We ran r²SCAN with HSE06 band edges on Al on Si's site in La2SiO5 (P21/c) (in the growth that favours it most) (remark: further charges may be stable) and found that its formation energy (charge +1, Fermi level at VBM) is 2.13 eV, its formation energy (charge 0, Fermi level at VBM) is 1.73 eV and its formation energy (charge -1, Fermi level at VBM) is 2.70 eV.
When cubic Sr4Al6O12Te (I-43m) is calculated with r2SCAN, the K/G is 2.26, the compressional wave velocity is 6.46 km/s, the transverse speed of sound is 3.40 km/s, the mean acoustic wave velocity is 3.81 km/s, the θ_D is 432 K and the theoretical minimum κ_L is 1.1 W/m·K.
When orthorhombic copper(II) metasilicate (Pmma) (-2.4% biaxial strain in the (001) plane) is calculated with PBEsol+D3(BJ) (remark: not the ground state), the maximum local spin moment is 0.627 μB.
We ran r2SCAN on monoclinic Ce4CS3 (P2/c) and found that its Ce 5d partial density of states at the Fermi level per eV per Ce atom is 0.50, its Ce 4f partial density of states at the Fermi level per eV per Ce atom is 0.61, its C 2p partial density of states at the Fermi level per eV per C atom is 0.065 and its S 3p partial density of states at the Fermi level per eV per S atom is 0.035.
When triclinic C3H3N7O3 (P-1) is calculated with rVV10, the mean atomic volume is 10.7 Å³/atom. Experiment gives it a volume of 10.86 Å³/atom (150 K, diffraction).
We ran r²SCAN with spin-orbit coupling, self-consistent on tetragonal Th-Fe-Ni compound ThFe6Ni6 (P4/nmm) and found that its MAE per unit volume K in r2SCAN with self-consistent spin-orbit coupling is 0.51 MJ/m³ and its MAE per magnetic atom (r2SCAN, self-consistent) is 0.044 meV.
When tetragonal Ti-V-Ni compound TiVNi (P4/nmm) is calculated with r2SCAN, the net spin moment is 0.00 Bohr magnetons per atom.
We ran r²SCAN+rVV10 on C16H24Cl4CuN2 (C2) and found that its K_0 is 11 GPa.
When zircon-type holmium vanadate is calculated with revTPSS, the lattice constant a is 7.123 Å and the lattice parameter c is 6.258 Å. Measurements on it find a = 7.122, c = 6.289 Å (tetragonal zircon type, 300 K, powder XRD).
We ran r²SCAN+SOC on orthorhombic hafnium cobalt boride HfCo5B2 (Immm) and found that its magnetic anisotropy energy density is 0.48 MJ/m³, its magnetocrystalline energy is 0.050 meV per magnetic atom, its magnetic hardness parameter κ is 0.93, its theoretical maximum energy product is 139 kJ/m³ and its net spin magnetization is 0.84 T.
When monoclinic TlVO2(SO4)·3H2O (P2_1) is calculated with r2SCAN, the m_e* is 5.40 m_e.
We ran r²SCAN+D3(BJ) on orthorhombic elemental nitrogen (Immm) and found that its theoretical direct band gap is 8.136 eV. Experiment gives N2 (Pa-3) an optical gap of 8.5 eV (film, 6 K, VUV absorption).